Simulation summary

## BaAg2SiTe4 (I222)
DFT-r2SCAN results
net magnetic moment: 0.00 μB/atom

## In2IBr (Amm2)
a fit to the RPA's screening (on r2SCAN's bands) results
inverse range of the screening: 1.13 Å⁻¹

## ScLaS3 (Pnma)
DFT-r2SCAN results
electronic permittivity: 7.23

## Cs2SiOTe2 (P21/m)
DFT-r2SCAN results
formation energy: -1.48 eV/atom

## Ga24In12N36 (25 nm thick) with Ba-O defects
VASP (HSE06 on PBE+U geometries) results
level above the valence edge: 0.6651 eV
barrier to electron capture: 0.458 eV
log10 of the SRH lifetime: -4.89 s

## Os2CsB2 (I4/mmm), wavelength: 633, thickness: 10
DFT-r2SCAN results
contrast of the reflectance between polarisations at 633 nm: 7 points

## MnCu3K4F12 (P42/mmc)
DFT-r2SCAN results
computed band gap: 0.10 eV

## Ti2Ni2Cs4O9 (C2), transition: Néel
r2SCAN+U fit to orders results
Curie-Weiss temperature by the fit to orders: -997 K
magnon bandwidth by the fit to orders: 181 meV
magnon speed by the fit to orders: 68.0 km/s

## gallium monoselenide (C2/m)
r2SCAN+rVV10 results
volume: 26.2 Å³/atom
experiment: GaSe (P63/mmc): volume 24.24 Å³/atom (diffraction)

## Ba4RhPt3 (P-3m1), (10-10) surface
DFT-r2SCAN results
surface energy: 0.60 J/m2

## CdSrSi (P-6m2)
DFT-PBEsol results
lowest optical phonon at the zone centre (negative if imaginary): 93.63 cm⁻¹
resistivity from phonons at 300 K (in the basal plane): 51.85 μΩ cm
resistivity from phonons at 300 K (along c): 82.82 μΩ cm
electron-phonon coupling constant λ: 0.453
electrons' mean free path at 300 K: 4.919 nm

## CoRh2O4 (Fd-3m), +2% biaxial strain in the (001) plane
BLYP results
largest spin moment on one atom: 2.242 μB
experiment: CoRh2O4 (Fd-3m): ordered moment 3.11 μB (for Co, at 4 K, by neutron diffraction, on a powder)